- MgPb2SSe2 (P-3m1): optB88-vdW volume 26 Å³ per atom
- cubic MnGa₄ (Im3̄m, No. 229): DFT (r2SCAN) (remark: One compound that might be among its lowest competing phases, Mn6Ga29 (from the Materials Project, space group P-1, with 70 atoms in its primitive cell), went uncalculated, so the energy above the hull may be too low) energy above hull 0.0 meV/atom
- Zr7Co2Se2 (Imm2): DFT (r2SCAN) field gradient Vzz (Co) 5.81 ×10²¹ V/m², field gradient's asymmetry (Co) 0.45, quadrupole coupling size (Co) 59.0 MHz, highest NQR line (Co) 12.4 MHz
- monoclinic BiN₂F₃ (P2₁/m, No. 11), (001) surface plane, terminated by N over N: r2SCAN+rVV10 outer atoms move out from slab middle (N) 0.34 Å
- LaUZn2Sb2O2 (P4mm): DFT (r2SCAN) energy above hull 56 meV/atom, cohesive energy 4.64 eV/atom, density 7.80 g/cm³, formation energy with spin-orbit coupling -1.734 eV/atom
- melt-quenched amorphous 56.2In₂O₃–43.8SnO₂ (mol%): r2SCAN+rVV10 (remark: a learned potential made the glass) Cahill-Pohl minimum thermal conductivity at 300 K 0.92 W/(m K), Cahill-Pohl minimum thermal conductivity at high temperature 1.0 W/(m K), longitudinal speed of sound 5.16 km/s, transverse speed of sound 2.58 km/s
- monoclinic TiTa₂O₆ (C2/m, No. 12): DFT (r2SCAN) Neel temperature 39 K, mean field temperature 306 K, Curie Weiss temperature -293 K, magnon bandwidth 114 meV, fastest magnon speed 65 km/s, slowest magnon speed 24 km/s
- hexagonal Mg₃Au (P6₃/mmc, No. 194): DFT (r2SCAN) unscreened plasma energy of free electrons 5.77 eV, least unscreened plasma energy over polarisations 4.75 eV, lowest plasmon 9.85 eV, plasmonic quality −ε1/ε2 at 633 nm 0.50, sunlight absorbed by an opaque piece 32 %, daylight through a 10 nm film 18 %